MnCoPd2 (space group Pmmm) | MACE-MPA-0 (machine-learned potential) | volume: 14 Å³ per atom
orthorhombic VRb3Cl5 (space group Cmcm, No. 63) | r2SCAN+rVV10 | volume: 30 Å³ per atom
cubic Al2IrRh (space group Fm-3m, No. 225) | GGA-PBEsol | volume: 13 Å³ per atom
orthorhombic ordered Si0.5Ge0.25Sn0.25 (space group Pmm2, No. 25), +1.5% (001) biaxial strain | LDA | volume: 24 Å³ per atom
CdAs2O6 (space group P-31m), at 3 GPa | PET-OMat-S (machine-learned potential) | volume: 11 Å³ per atom [experimental value: CdAs2O6 (P-31m) at ambient pressure: volume = 10.91 Å³/atom (293 K, diffraction)]
tetragonal ordered Cs0.5Rb0.5N3 (space group P4/mbm, No. 127) | r²SCAN | volume: 20 Å³ per atom
cubic ordered Ta0.75Nb0.25C (space group Pm-3m, No. 221) | GGA-PBEsol | volume: 11 Å³ per atom
BiCoO3 (space group Cc) | r2SCAN+U | volume: 12 Å³ per atom
rock-salt CsBr (space group Fm-3m) | GGA-PBEsol | volume: 46 Å³ per atom
L21 Ni2MgSb | r²SCAN | volume: 14 Å³ per atom [experimental value: volume = 13.84 Å³/atom (diffraction)]
tetragonal CdTi (space group P4/nmm, No. 129), +1% (001) biaxial strain | GGA-PBEsol | volume: 18 Å³ per atom [experimental value: unstrained CdTi (P4/nmm): volume = 18.88 Å³/atom (diffraction)]
Tl3GaF6 (space group R-3) | GGA-PBE | volume: 19 Å³ per atom
anatase (TiO2) | MACE-MPA-0+D3(BJ) (machine-learned potential) | volume: 12 Å³ per atom [experimental value: volume = 11.17 Å³/atom (diffraction)]
cubic AlCu2Pt (space group Fm-3m, No. 225) | GGA-PBEsol | volume: 13 Å³ per atom
Na2LiScO2(N3)2 (space group C2/m) | r2SCANh | volume: 11 Å³ per atom
trigonal ordered Ta0.5Nb0.5C (space group P-3m1, No. 164) | SevenNet-0 (machine-learned potential) | volume: 12 Å³ per atom
KBrO3 (space group R3m) | r²SCAN | volume: 17 Å³ per atom [experimental value: volume = 16.95 Å³/atom (diffraction)]
Sr2MgMoN4 (space group I-4) | r²SCAN | volume: 16 Å³ per atom
kotulskite (PdTe) (space group P6_3/mmc, No. 194), -2.4% [0001] uniaxial strain | r²SCAN | volume: 22 Å³ per atom [experimental value: unstrained PdTe (P63/mmc): volume = 21.17 Å³/atom (diffraction)]
cubic ordered Ta0.5Nb0.5Mo (space group Fm-3m, No. 225) | PET-OMat-S (machine-learned potential) | volume: 17 Å³ per atom
cubic BiAgLi2 (space group F-43m, No. 216) | HSE06 | volume: 20 Å³ per atom [experimental value: volume = 19.10 Å³/atom (diffraction)]
tetragonal OsCs2O2F4 (space group I4/mmm, No. 139) | r2SCAN+rVV10 | volume: 20 Å³ per atom
Mg2Ni6BH (space group Fm-3m) | r²SCAN | volume: 10 Å³ per atom
BaPtSb (space group P63/mmc) | r²SCAN | volume: 30 Å³ per atom